{"compound": "C9H9BrN2O4", "space_group": "P-1", "method": "r2SCAN+rVV10", "hole mass 25° off the bc-plane normal [m_e]": 9.4, "effective hole mass 9° away from the [011] direction [m_e]": 18, "effective hole mass 16° away from the [1−11] direction [m_e]": 37}
{"compound": "AuGa2Pt", "space_group": "C2/m, monoclinic", "method": "r2SCAN", "Pt 5d projected DOS at the Fermi level (states/eV per Pt atom)": 0.19, "Au 5d projected DOS at the Fermi level (states/eV per Au atom)": 0.081, "Ga 4s projected DOS at the Fermi level (states/eV per Ga atom)": 0.076, "Ga 4p projected DOS at the Fermi level (states/eV per Ga atom)": 0.42}
{"compound": "MgZn4Se4Te", "space_group": "Imm2", "system": "-2.4% biaxial strain in the (001) plane", "method": "r2SCAN", "CBM effective mass [m_e]": 0.14}
{"compound": "Al2CrIr2PdTi2", "space_group": "P-4m2, tetragonal", "method": "r2SCAN+SOC", "orbital moment μL of Pd for spins parallel to the a axis [μ_B]": 0.010}
{"compound": "Ag4FS2", "space_group": "Cmcm, orthorhombic", "method": "r2SCAN", "Fermi-level density of states [per eV per atom]": 0.23}
{"compound": "Ag2Al3Ni", "space_group": "P4/mmm, tetragonal", "method": "r2SCAN", "E_form [eV per atom]": -0.22}
{"compound": "Ga2SbSe4", "space_group": "I4/m", "method": "HSE06", "remark": "without LO-TO splitting", "maximum zone-center phonon frequency (no LO-TO splitting) [1/cm]": 283}
{"compound": "TiVCr2N4", "space_group": "Pmm2", "system": "at 3 GPa", "method": "PBEsol", "remark": "doubtful", "volume per atom [Å^3/atom]": 8.6}
{"compound": "V3Ir5", "space_group": "Cmmm", "method": "r2SCAN", "stiffness coefficient c11 [GPa]": 500, "stiffness coefficient c12 [GPa]": 221, "stiffness coefficient c13 [GPa]": 221, "stiffness coefficient c22 [GPa]": 464, "stiffness coefficient c23 [GPa]": 244, "stiffness coefficient c33 [GPa]": 462}
{"compound": "BaAl(BO3)F2", "space_group": "P-62c", "method": "r2SCAN", "E_form [eV per atom]": -3.45}
{"compound": "P2Pd4Pt3", "space_group": "P-1, triclinic", "method": "r2SCAN", "Fermi-level density of states [per eV per atom]": 0.45}
{"compound": "AgPd6Ti", "space_group": "P4/mmm, tetragonal", "method": "r2SCAN", "Ti 3d projected DOS at the Fermi level (states/eV per Ti atom)": 0.82, "Pd 4d projected DOS at the Fermi level (states/eV per Pd atom)": 0.77, "Ag 4d projected DOS at the Fermi level (states/eV per Ag atom)": 0.13}
{"compound": "CrSi6Ta2", "space_group": "C222, orthorhombic", "method": "r2SCAN", "ρλ along the worst axis [×10⁻¹⁶ Ω m²]": 71.1}
{"compound": "Bi2NaRbZn2", "space_group": "P-3m1, trigonal", "method": "PBEsol+D3", "remark": "doubtful: it relaxed to a cell whose proportions differ from the given one's by over 8%", "calculated Eg [eV]": 0.00}
{"compound": "Cu4LaO8Sr2", "space_group": "Cmmm, orthorhombic", "method": "r2SCAN", "d ln M/d ln V": 0.70, "K [GPa]": 118}
{"compound": "quartz-type BPO4", "space_group": "P3121", "method": "r2SCAN", "position of the strongest Raman peak [1/cm]": 563, "area percentage of the strongest Raman peak": 25, "differential Raman cross section per unit volume of the strongest line [×10⁻⁹ per cm per sr]": 29, "total Raman scattering efficiency [×10⁻⁹ per cm per sr]": 120, "average ion-clamped dielectric constant": 2.69, "experiment": "BPO4 (tetragonal I-4): electronic permittivity 2.7 (single crystal, in the basal plane, 300 K, FTIR reflectivity)"}
{"compound": "CsRbSe", "space_group": "F-43m", "method": "MS1", "remark": "doubtful", "hole eff. mass (directional harmonic avg.) [m_e]": 2.567}
{"compound": "ThAu2Ge2", "space_group": "I4/mmm", "method": "r2SCAN", "average net Bader charge per Th atom [e]": 1.90, "average net Bader charge per Au atom [e]": -0.80, "average net Bader charge per Ge atom [e]": -0.15}
{"compound": "MoNi2Pd", "space_group": "Pmmm", "method": "r2SCAN", "volume per atom [Å^3/atom]": 12.8}
{"compound": "Au3FePd2", "space_group": "P-1, triclinic", "method": "r2SCAN", "volume per atom [Å^3/atom]": 15.9}
{"compound": "Cl6KRhTl2", "space_group": "P21/c, monoclinic", "method": "r2SCAN+rVV10", "Vzz(K) [×10²¹ V/m²]": 1.00, "electric field gradient asymmetry η at the potassium nucleus": 0.51, "magnitude of CQ(K) [MHz]": 1.46, "highest zero-field quadrupole resonance frequency of the K nuclei [MHz]": 0.760, "Vzz(Tl) [×10²¹ V/m²]": -3.18, "electric field gradient asymmetry η at the thallium nucleus": 0.21}
{"compound": "Ta2O5", "space_group": "Pnma", "method": "PBEsol", "strong-absorption onset (α = 10 μm⁻¹) [eV]": 3.746, "spectral reflectance at 589 nm [%]": 14.98, "extinction coefficient κ (λ = 589 nm)": 0.000}
{"compound": "Hg3STe2", "space_group": "P63mc, hexagonal", "method": "r2SCAN", "min. optical phonon freq. at Γ (imag. as negative) [1/cm]": 12.28}
{"compound": "Fe5Ga4Mn", "space_group": "P4/mmm, tetragonal", "system": "shear strain of +2.25% between the [100] and [001] directions", "method": "LDA", "density of states within about 0.2 eV of the Fermi energy [states/eV per atom]": 1.220, "near-EF spin polarization [%]": -17.01, "maximum atom-resolved spin moment [μ_B]": 1.891}
{"compound": "Hf5PdRh4", "space_group": "P4/mmm, tetragonal", "method": "r2SCAN", "unscreened Drude plasma energy [eV]": 5.83, "minimum unscreened ħω_p over polarizations [eV]": 3.62, "lowest plasmon excitation energy [eV]": 12.14, "−ε′/ε″ (633 nm)": 1.0, "solar energy absorption of an opaque layer [%]": 36, "visible transmittance T_vis at a film thickness of 10 nm [%]": 56}
{"compound": "Pd(NO3)2", "space_group": "P21/c", "system": "at 300 K", "method": "r2SCAN+rVV10", "constant-volume volumetric heat capacity ρc_v [MJ/(m³ K)]": 2.14}
{"compound": "orthorhombic NiSi(001) on top of tetragonal InGaP2(100) [zincblende (110)]", "method": "r2SCAN+rVV10", "remark": "this method failed a lab check: work of separation", "work of separation [J m⁻²]": 1.69}
{"compound": "Ag2La2Sr", "space_group": "P4/mbm, tetragonal", "method": "r2SCAN", "unscreened Drude plasma energy [eV]": 2.63, "minimum unscreened ħω_p over polarizations [eV]": 2.57, "lowest plasmon excitation energy [eV]": 10.47, "−ε′/ε″ (633 nm)": 0.70, "solar energy absorption of an opaque layer [%]": 38, "visible transmittance T_vis at a film thickness of 10 nm [%]": 43}
{"compound": "BiSb2ScSe2Te4", "space_group": "Pm, monoclinic", "method": "HSE06+D3(BJ)", "CBM effective mass [m_e]": 0.26}
{"compound": "1T-Se2Ti", "system": "electrons in the conduction band", "method": "HSE06+SOC", "Seebeck coefficient S at T = 300 K and doping concentration 1e+18 cm⁻³ [μV K⁻¹]": -16, "Seebeck coefficient S at T = 300 K and doping concentration 1e+19 cm⁻³ [μV K⁻¹]": -17, "Seebeck coefficient S at T = 300 K and doping concentration 1e+20 cm⁻³ [μV K⁻¹]": -28, "Seebeck coefficient S at T = 300 K and doping concentration 1e+21 cm⁻³ [μV K⁻¹]": -48}
{"compound": "Ca2AgPaS5", "space_group": "Cmc21", "method": "r2SCAN+rVV10", "4d-projected electron count per Ag site in the occupied bands": 9.8, "silver 4d band centre (filled states only, valence band top at zero) [eV]": -3.30, "6d-projected electron count per Pa site in the occupied bands": 2.7, "5f-projected electron count per Pa site in the occupied bands": 1.7, "protactinium 5f band centre (filled states only, valence band top at zero) [eV]": -1.41, "3p-projected electron count per S site in the occupied bands": 4.8}
{"compound": "Ba2FeInO5", "space_group": "Imma", "method": "r2SCAN+U", "5p-projected electron count per In site in the occupied bands": 0.7, "indium 5p band centre (filled states only, valence band top at zero) [eV]": -3.22, "2p-projected electron count per O site in the occupied bands": 5.2, "oxygen 2p band centre (filled states only, valence band top at zero) [eV]": -2.07}